First-principles data

Crystal  Space group  System  lab value  Functional  Remark  Result
HfMoN2  P-6m2  -  -  r²SCAN  -  elastic-constant Debye temperature T_D 519.8 K
Li2Zn2AsP  P-4m2  1 + 1 superlattice  -  GGA-PBEsol  -  elastic-constant Debye temperature T_D 439.5 K
Mn5Pt3Ni4  #6  -  -  PET-OMat-S (machine-learned potential)  not the ground state  elastic-constant Debye temperature T_D 352.6 K
AuAlGa  #166  (2+2) SL  -  GGA-PBEsol  -  elastic-constant Debye temperature T_D 233.5 K
Na2HF  #123  -  -  GGA-PBE  -  elastic-constant Debye temperature T_D 471.8 K; mixing energy relative to NaF and NaH in the Fm-3m structure 6.655 meV atom⁻¹
B2NP  #26  -  -  PET-OMat-S (machine-learned potential)  -  elastic-constant Debye temperature T_D 1297 K
MoNbSi  #156  -  -  GGA-PBEsol  -  elastic-constant Debye temperature T_D 328.3 K
CsCl-type CaPd  -  -  -  GGA-PBE  -  elastic-constant Debye temperature T_D 233.1 K
MgGeN2  R-3m  -  -  GGA-PBEsol  -  elastic-constant Debye temperature T_D 818.8 K
SrCaS2  P4/mmm  -  -  GGA-PBEsol  -  elastic-constant Debye temperature T_D 386.2 K
face-centered cubic Pd  -  -  Debye temperature 274 K (compiled low-temperature limit)  rVV10  -  elastic-constant Debye temperature T_D 253.8 K
MoCoCu2  #99  -  -  GGA-PBEsol  -  elastic-constant Debye temperature T_D 432.2 K
TiCoAg2  P4mm  -  -  GGA-PBEsol  -  elastic-constant Debye temperature T_D 280.8 K
GeSiC2  #115  -  -  GGA-PBEsol  -  elastic-constant Debye temperature T_D 881.0 K
B2 MgAg  Pm-3m  -  -  DFT-LDA  -  elastic-constant Debye temperature T_D 317.5 K
MoRu2Al  Fm-3m  -  -  GGA-PBEsol  -  elastic-constant Debye temperature T_D 437.3 K